Computed values

BiInTeO6 [P-31c] was studied in r2SCAN, where its average on-site harmonic force constant for bismuth equals 135 N/m, its average on-site harmonic force constant for indium equals 287 N/m, its average on-site harmonic force constant for tellurium equals 696 N/m and its average on-site harmonic force constant for oxygen equals 200 N/m.

Y12Co5Ag [Immm] was studied in r2SCAN, where its total magnetic moment per atom equals 0.00 μB/atom.

Fe2Ni [C2/m] was studied in r2SCAN, where its G-modulus equals 51.5 GPa, its modulus of elasticity in tension equals 141 GPa, its transverse contraction ratio equals 0.37, its D_calc equals 8.21 g/cm3, its bulk modulus (K) equals 183 GPa and its universal anisotropy index A^U equals 14. In the lab, Fe2Ni (alloy, Fm-3m) shows a bulk modulus of 101.6 GPa (298 K, adiabatic).

Within r²SCAN+rVV10, MoSTe on HfSe2 (remark: unreliable, as it has next to no gap) is found to have an interlayer binding energy of 16.04 meV Å⁻² and a vdW gap width of 3.695 Å.

LuHCl2 [P63/mmc] was studied in r²SCAN+rVV10, where its EFG tensor eigenvalue Vzz for Lu equals 13.3 ×10²¹ V/m², its (Vxx − Vyy)/Vzz at the Lu site equals 0.00, its abs(CQ) for Lu equals 1126 MHz, its highest Lu NQR frequency equals 241 MHz, its EFG tensor eigenvalue Vzz for H equals -0.63 ×10²¹ V/m² and its (Vxx − Vyy)/Vzz at the H site equals 0.00.

Within r²SCAN+rVV10, empressite (AgTe) is found to have an E_form of -0.05 eV per atom.

Bismuth substituting for tellurium in Ag2ZnGeTe4 [I-4] (site fraction 1/16) was studied in PBEsol, where its ΔE_sub equals 1.12 eV.

Within DD-r²SCANH with spin-orbit coupling, KSrGeNbO6 [F-43m] is found to have an energy by which the lowest direct gap exceeds the band gap with the DD-r2SCANH functional of 0.00 eV.

Platinum substituting for indium in a-In40O60 was studied in HSE06 (remark: this method failed its lab check; a learned potential made the glass; often metastable), where its standard deviation of the (+1/0) charge transition level above the VBM across sites equals 0.32 eV, its standard deviation of the (0/-1) charge transition level above the VBM across sites equals 0.43 eV and its standard deviation of the (+1/-1) charge transition level above the VBM across sites equals 0.20 eV.

Sn2Se [P63/mmc] was studied in optB88-vdW, where its density of states N(E) averaged over approximately EF ± 0.2 eV equals 0.450 states/eV per atom.

Within r2SCAN, Mg2PuN3 [Pnma] is found to have a mh* along b of 0.88 m₀, an effective mass of holes in the c direction of 22 m₀ and a hole eff. mass (a direction) of 35 m₀.

The 121Sb Mössbauer spectrum of Sb2Se3 [Fdd2] was studied in r²SCAN+rVV10, where its chemical isomer shift of antimony with respect to InSb equals -6.15 mm/s, its Sb quadrupole interaction eQV_zz equals 4.52 mm/s, its EFG tensor eigenvalue Vzz for Sb equals -10.3 ×10²¹ V/m² and its (Vxx − Vyy)/Vzz at the Sb site equals 0.11.